Experimental results

composition & method & volume of the conventional unit cell \\
\hline
PuCo2 (Cu2Mg type, Fd-3m, Z = 8, Pu-rich limit, X-ray diffraction) & experiment & 355 Å³, or 14.79 Å³ per atom \\
CdTm (CsCl type, Pm-3m, Z = 1, 298 K) & experiment & 49.15 Å³, or 24.57 Å³ per atom \\
C6H8O5Cl4 (P-1, Z = 2, 115 K, diffraction) & experiment & 535 Å³, or 11.63 Å³ per atom \\
C10H7IN2O (P-1, Z = 2, 293 K, diffraction) & experiment & 528.3 Å³, or 12.58 Å³ per atom \\
Nd2Zr2O7 (cubic pyrochlore, Fd-3m, Z = 8, 300 K, powder XRD) & experiment & 1222 Å³, or 13.89 Å³ per atom \\
CrHg5O6 (C2/c, Z = 4, diffraction) & experiment & 859.8 Å³, or 17.91 Å³ per atom \\
LiC5O4NH8 (P1, 38 atoms per cell, 143 K, diffraction) & experiment & 315.9 Å³, or 8.31 Å³ per atom \\
Cs2CoBr4 (orthorhombic, Cs2CuCl4 type, Pnma, Z = 4, 300 K, Pnma setting) & experiment & 1064 Å³, or 38.01 Å³ per atom \\